Calculated properties

| formula | symmetry | theory | atomic volume [Å³/atom] | expt. |
|---|---|---|---|---|
| anatase titania | - | GFN1-xTB (tight binding) | 10 | volume 11.37 Å³/atom (298 K, diffraction) |
| orthorhombic CsWO2(AsO4) | Fddd | r2SCAN | 17 | - |
| L11 PtCu | - | AM05 | 13 | - |
| triclinic PbAl(OH)2F3 | P-1 | r²SCAN+rVV10 | 11 | volume 11.03 Å³/atom (diffraction) |
| triclinic RbIrF7 | P-1 | r2SCAN | 16 | - |
| orthorhombic Sr2PdSe3 | Immm | PBEsol | 26 | - |
| rhombohedral ordered Hg0.5Cd0.5Te | R32 | r²SCAN+rVV10 | 43 | - |
| orthorhombic FeCoSi | Pnma | r2SCAN | 11 | - |